At the HSE06, of the electrons alone, at long wavelengths level, β-MgMoO₄ shows a refractive index anisotropy (Δn) of 0.023 and a RI of 1.742. In experiments on it, the refractive index is 1.83 (powder, at 589 nm, middle principal value, grain immersion in white light).

At the HSE06 hybrid DFT level, SrCuIn₂Ge (I4mm, tetragonal) shows a softest optical mode frequency at q = 0 (negative if unstable) of 79.77 1/cm.

At the r²SCAN with spin–orbit coupling level, Sr6As2PN (P21/c) shows a spin splitting of the valence band of 0.00 meV, a valence-band linear Rashba/Dresselhaus spin-splitting coefficient of 0.00 eV Å, a conduction-band spin splitting of 0.00 meV and a conduction-band spin-splitting coefficient α of 0.00 eV Å.

According to PET-OMat-S (machine-learned potential), LaRhNiP₂ (P4/nmm, tetragonal) has a Voigt–Reuss–Hill shear modulus of 75.41 GPa, a Hill-averaged Young's modulus of 192.0 GPa, a second-order elastic constant C11 of 214.4 GPa, a second-order elastic constant C12 of 103.3 GPa, a second-order elastic constant C13 of 100.1 GPa and a second-order elastic constant C33 of 233.5 GPa.